Experimental results

- BeH2O2 (P212121, 20 atoms per cell, 5 K, diffraction): unit-cell volume (measured) 147.1 Å³, or 7.36 Å³ per atom
- ZrSb2 (Pnnm, Z = 8, diffraction): unit-cell volume (measured) 579.1 Å³, or 24.13 Å³ per atom
- Ba3Lu4O9 (R3, hexagonal axes, 48 atoms per cell): unit-cell volume (measured) 779.5 Å³, or 16.24 Å³ per atom
- EuIn2P2 (P63/mmc, Z = 2, 90 K, diffraction): unit-cell volume (measured) 254 Å³, or 25.40 Å³ per atom
- CoSi2 (C1, Fm-3m, Z = 4): unit-cell volume (measured) 153.1 Å³, or 12.76 Å³ per atom
- Mg3Sb2 (D5_2, P-3m1, Z = 1): unit-cell volume (measured) 130.9 Å³, or 26.18 Å³ per atom
- Cu2ZnSnSe4 (stannite, I-42m, 16 atoms per cell, 300 K): unit-cell volume (measured) 366 Å³, or 22.87 Å³ per atom
- ScAs2H4NO7 (P21/c, Z = 4, 293 K, diffraction): unit-cell volume (measured) 701.1 Å³, or 11.69 Å³ per atom